DFT results

compound	space group	case	method	result	expt.
tetragonal CaZn8	I4/mmm, #139	-	r2SCAN	optical reflectivity R at 450 nm 78 %; optical reflectivity R at 550 nm 80 %; optical reflectivity R at 633 nm 83 %; optical reflectivity R at 650 nm 83 %	-
L10 NiPt	P4/mmm	-	r2SCAN	local magnetic moment on Ni 0.97 μ_B; local magnetic moment on Pt 0.40 μ_B	Ni0.5Pt0.5 (alloy, Fm-3m): ordered moment = 0.28 μB (for Ni, magnetic diffuse neutron scattering), ordered moment = 0.17 μB (for Pt, magnetic diffuse neutron scattering)
cubic PtAuBi	F-43m, #216	-	r2SCAN	minimum platinum–gold bond distance d_min 2.80 Å; minimum platinum–bismuth bond distance d_min 2.80 Å	-
Pt4Cu3	R3	-	WC	near-Fermi-level density of states (DOS, window half-width ≈ 0.2 eV) 0.819 states/eV per atom	-
tetragonal Ti2Nb4NiRu5	I4/mmm, #139	-	PBEsol	bulk elastic modulus 239 GPa	-
tetragonal HfRuCuSi2	I-4m2, #119	+1.5% (001) biaxial strain	PBEsol	minimum optical phonon frequency ω_min at the Γ point (imaginary modes negative) 113.0 cm⁻¹	-
monoclinic Bi2(SeO3)2(SeO4)	C2/c, #15	(110) face, terminated by O over half a layer of O and Se, from the bulk band edges	r2SCAN	surface electron affinity 3.25 eV	-
rhombohedral Co2PdNi4(11-20) slab	R-3m, #166	3.8 Å thin film	r2SCAN	surface formation energy 2.18 J/m2	-